DFT results

According to r2SCAN meta-GGA, Ti$_{3}$Ta$_{2}$Rh (Cmmm, No. 65) has a resistivity–mean free path product along the worst axis of 17.6 ×10⁻¹⁶ Ω m².
At the HSE06 with spin–orbit coupling level, conduction-band electrons in Zn$_{2}$Sn$_{2}$SbP$_{3}$ (C2, No. 5) shows a highest power factor normalised by the relaxation time at room temperature with a Seebeck coefficient of magnitude no less than 100 microvolts per K of 1.4 ×10¹⁰ W/(m K² s) and a highest power factor normalised by the relaxation time at 600 K with a Seebeck coefficient of magnitude no less than 100 microvolts per K of 26 ×10¹⁰ W/(m K² s).
According to r2SCAN meta-GGA, ZrCu$_{2}$P$_{2}$ (P-3m1, No. 164) has a volume-specific absorption cross-section σ$_{abs}$/V of a small sphere in H₂O (400–700 nm) of 11 μm²/μm³ and a volume-specific absorption cross-section σ$_{abs}$/V of a small sphere in H₂O (700–1350 nm) of 5.5 μm²/μm³.
According to DD-RSH-CAM, a Cd-on-Zn antisite defect in ordered Cd$_{0.75}$Zn$_{0.25}$S (P-43m, No. 215) (remark: further charges may be stable) has an ε(+2/0) − E$_{v}$ of 0.04 eV and an E$_{c}$ − ε(+2/0) of 2.89 eV.
At the HSE06 hybrid DFT level, a N monovacancy in amorphous silicon-nitrogen-oxygen (40 at.% Si, 40 at.% N and 20 at.% O) (mean over sites, Fermi level at the valence band's top, against N2 molecules) (remark: this method failed its lab check in oxides; a learned potential made the glass; a lower structure may be missing) shows a formation energy of the +1 charge state of 1.05 eV, a formation energy of the 0 charge state of 3.74 eV and a formation energy of the -1 charge state of 6.77 eV.
At the r2SCAN+rVV10 level, RbCuGa$_{2}$Br$_{8}$ (P-3, No. 147) shows a m* of holes parallel to the (001) plane of 14 mₑ and a hole effective mass along c of 12 mₑ.
According to r2SCAN meta-GGA, half-Heusler ZrNiSn (F-43m) (at 600 K) has a phonon frequency below which 50% of the heat is carried of 94 cm^-1 and a phonon frequency below which 90% of the heat is carried of 175 cm^-1.
At the r2SCAN+U+rVV10 level, Mn$_{2}$Ga$_{2}$S$_{5}$ (P-3m1, No. 164) shows a calculated band gap E$_{g}$ of 1.02 eV. In experiments on Mn2Ga2S5 (P-3m1), the band gap is 1.58 eV (powder, diffuse reflectance).
At the r2SCAN+rVV10 level, Cs$_{2}$MgPuBr$_{6}$ (Fm-3m, No. 225) shows an energy above the convex hull of 28 meV/atom, an atomisation energy per atom of 3.48 eV atom⁻¹, a density of 4.81 g/cm3 and a DFT+SOC formation energy of -1.849 eV atom⁻¹.
According to MACE-MPA-0 (machine-learned potential), Sc$_{4}$Os$_{3}$Ru$_{3}$Co$_{2}$ (R-3m, No. 166) (1 + 1 superlattice) has an incompressibility of 199 GPa.
At the r2SCAN meta-GGA level, InGe$_{2}$NbO$_{8}$ (I-4m2, No. 119) shows a maximum TSM electromechanical coupling k² of 9.5 %, a maximum effective transverse piezoelectric coefficient e$_{31}$,f of 1.48 C/m2 and a max. energy harvesting FoM of 14.3 GPa.
According to r2SCAN meta-GGA, AgCuAl$_{2}$Se$_{4}$ (I-42m, No. 121) has a mean onsite force constant of the silver atoms of 58 N/m, a mean onsite force constant of the copper atoms of 59 N/m, a mean onsite force constant of the aluminum atoms of 156 N/m and a mean onsite force constant of the selenium atoms of 140 N/m.
At the r2SCAN meta-GGA level, ScMnPt$_{2}$ (I4/mmm, No. 139) shows a site-projected magnetic moment of Mn of 4.16 μB and a site-projected magnetic moment of Pt of 0.16 μB.
At the r2SCAN with HSE06's shift level, amorphous Te$_{0.51}$Si$_{0.29}$In$_{0.2}$ (remark: a learned potential made the glass) shows a refractive index n at λ = 1550 nm of 3.512.
At the r2SCAN meta-GGA level, HfTi2Ge (Cmcm) shows a modulus of elasticity in shear of 76 GPa and a modulus of elasticity of 192 GPa.
According to PET-OMat-S (machine-learned potential), Y3Rh2NiIn3 (P-62m) has an enthalpy of formation of -0.68 eV atom⁻¹.